With PET-OMat-S (machine-learned potential), we obtain for BaO8V3 (No. 12) an average volume per atom of 16 Å^3/atom.

Calculations on the Se(i) defect in defect chalcopyrite Al2HgSe4 (in the growth that favours it most) with r2SCAN with HSE06 band edges yield an E_f(q = +4, EF = E_VBM) of 0.15 eV, an E_f(q = +3, EF = E_VBM) of -0.21 eV, an E_f(q = +2, EF = E_VBM) of -0.25 eV, an E_f(q = +1, EF = E_VBM) of 0.78 eV, an E_f(q = 0, EF = E_VBM) of 1.91 eV and an E_f(q = -2, EF = E_VBM) of 6.99 eV.

Calculations on anatase-type O2Zr (no spin) with r2SCAN yield a crystal density of 4.75 g/cm³ and an atomization energy per atom of 7.48 eV per atom. Measurements on O2Zr (monoclinic, P21/c) find a cohesive energy of 7.562 eV per atom (0 K). Measurements on O2Zr (phase not stated) find a density of 6.1 g/cm³ (ceramic, approximate value).

Calculations on AgFrSe3Zr (No. 63) with r2SCAN+rVV10 yield an average Bader volume per Fr atom of 39.6 Å^3, an average Bader volume per Ag atom of 19.8 Å^3, an average Bader volume per Zr atom of 13.9 Å^3 and an average Bader volume per Se atom of 32.3 Å^3.

Calculations on Li4Fe2SiO7 (P-1) with r2SCAN+U yield an average volume per atom of 8 Å^3/atom.

Calculations on B2Ba4N4O (No. 64) with r2SCAN yield an electron effective mass of 1.30 mₑ.

Calculations on chalcopyrite AgAlS2 (I-42d) with r2SCAN yield an average volume per atom of 21 Å^3/atom. In experiments on it, the volume is 20.80 Å³/atom (diffraction).

Calculations on NPdRhSr2 (No. 123) with r2SCAN yield an optical dielectric constant (real part, 633 nm) of 0.80 and an Im(ε) at 633 nm of 12.

With r2SCAN, we obtain for Ir6MnRu (No. 187) a mean net atomic charge of Mn from Bader analysis of 1.01 e, a mean net atomic charge of Ru from Bader analysis of 0.37 e and a mean net atomic charge of Ir from Bader analysis of -0.23 e.

Calculations on Bi6O19Sr4 (No. 197) with r2SCAN (remark: signs depend on the cell's orientation) yield a r41 (ionic) of 0.67 pm/V.

Calculations on CuGa3As2Te2 (P-4m2) with r2SCANh yield a calculated max. energy gap near EF of 0.867 eV and a calculated E_gap (HOMO-LUMO) of 0.867 eV.

Calculations on cubic LiCl(100) on tetragonal K2PdCl4(201), coincidence cell 2 with r2SCAN+rVV10 with HSE06 band edges yield an Ev(LiCl) - Ev(K2PdCl4) of -0.685 eV and an Ec(LiCl) - Ec(K2PdCl4) of 4.16 eV.

Calculations on a (111)-oriented PdPt3S4 surface (No. 84) with r2SCAN yield a surface formation energy of 1.1 J/m^2.

Calculations on Rb10SeTe4 (No. 87) with r2SCAN+rVV10 yield a calculated SOC-corrected minimum direct gap of 2.12 eV.

With r2SCAN, we obtain for Mg3PdRh (No. 63) a modulus of rigidity of 49.7 GPa, an elastic modulus of 124 GPa, a transverse contraction ratio of 0.24, a crystal density of 5.71 g/cm³, an inverse volume compressibility of 76.2 GPa and a universal elastic anisotropy index of 0.88.

With r2SCAN, we obtain for Mg4In7Al (P-3m1) an interband imaginary permittivity ε″ at 3 eV of 6.5 and an interband imaginary permittivity ε″ at 5 eV of 1.1.

With PBEsol, we obtain for AlGaInP3 (No. 156) (+1.5% biaxial strain in the (0001) plane) a lowest Γ-point phonon frequency excluding acoustic modes (imaginary reported as negative) of 57.67 cm⁻¹, an average lattice thermal conductivity at 300 K of 30.28 W/(m·K), a basal-plane (⊥ c) lattice thermal conductivity at T = 300 K of 34.52 W/(m·K), a c-axis component of the lattice thermal conductivity tensor at 300 K of 21.81 W/(m·K) and an average lattice thermal conductivity of the isotopically pure crystal at 300 K of 30.73 W/(m·K).

With r2SCAN, we obtain for B6Ba7O18Pt (No. 148) (remark: without LO-TO splitting) a highest phonon wavenumber at q = 0 (without LO–TO splitting) of 1323 cm⁻¹.

Calculations on AuGaLaY (No. 216) with r2SCAN yield a mean net atomic charge of La from Bader analysis of 1.40 e, a mean net atomic charge of Y from Bader analysis of 1.64 e, a mean net atomic charge of Au from Bader analysis of -1.62 e and a mean net atomic charge of Ga from Bader analysis of -1.42 e.

With r2SCAN, we obtain for Rh7Ir3 (C2/m) a volume-normalized absorption cross section of a small nanosphere in water (400–700 nm) of 6.3 μm²/μm³ and a volume-normalized absorption cross section of a small nanosphere in water (700–1350 nm) of 1.5 μm²/μm³.

With r2SCAN, we obtain for the V(Fe)⁰ defect in CuFe2NiPt2 (No. 43) (Fe-rich) an energy of formation of 1.8 eV.

With r2SCAN+rVV10 with HSE06 band edges, we obtain for P42/mnm TaO2(100) on P63/mmc BN(0001) (remark: this method failed a lab check: a barrier's change between two metals on one substrate) an electron barrier height of 3.38 eV and a hole barrier height of 2.14 eV.

With r2SCAN+U, we obtain for F40LiNi7TiY7 (No. 1) an E_f of -3.5 eV per atom.

With r2SCAN, we obtain for As3Sc10Si3 (No. 189) an interband imaginary permittivity ε″ at 0.5 eV of 41, an interband imaginary permittivity ε″ at 0.75 eV of 29, an interband imaginary permittivity ε″ at 1 eV of 20, an interband imaginary permittivity ε″ at 1.25 eV of 13, an interband imaginary permittivity ε″ at 1.5 eV of 19 and an interband imaginary permittivity ε″ at 2 eV of 15.